Computed values

Calculations on aluminum diboride (space group P6/mmm) (uniaxial ε_[0001] = +1%, ε⊥ = 0) with HSE06 (remark: without LO-TO splitting) yield a highest zone-center phonon of 1017 cm-1. In experiments on unstrained AlB2 (hexagonal AlB2-type, P6/mmm), the highest zone-centre phonon is 980 cm⁻¹ (Raman scattering).

Calculations on ClH4Tl (space group C2/m) with r2SCAN+SOC yield a valence spin splitting of 0.00 meV, a valence spin splitting coefficient α of 0.00 eV Å, a conduction spin splitting of 0.00 meV and a conduction spin splitting coefficient α of 0.00 eV Å.

Calculations on Sr2IrO5 (space group Pna21) with r2SCAN yield a largest atomic moment of 1.04 μB, a magnetisation of 0.00 T and a lead of parallel spins over the best other order of -32 meV per magnetic atom.

With DD-RSH-CAM with spin-orbit coupling, we obtain for BrCaCl4NaSn (space group Cm) a calculated band gap of 3.6 eV.

With r2SCAN+D3(BJ)-ATM, we obtain for rocksalt-derived Mg2N3Nb (space group C2/m) a mean electronic relative permittivity of 8.341 and a long-wavelength refractive index (mean over directions) of 2.888.

Calculations on a missing Sr atom (v(Sr)) in AsCuSr (space group P63/mmc) (in the growth limit that most favours this defect) with r2SCAN with HSE06 band edges yield a formation energy with Fermi level in mid gap of 0.37 eV.

Calculations on Zn4Sb7AsO16 (space group Pm) with r2SCAN+rVV10 yield a volume of 15 Å³/atom.

With r2SCAN+SOC, we obtain for conduction-band electrons in zinc orthotitanate (space group Imma) a Seebeck coefficient at 900 K (doping 1e+18 per cm³) of -688 μV/K, a Seebeck coefficient at 900 K (doping 1e+19 per cm³) of -490 μV/K, a Seebeck coefficient at 900 K (doping 1e+20 per cm³) of -298 μV/K and a Seebeck coefficient at 900 K (doping 1e+21 per cm³) of -134 μV/K.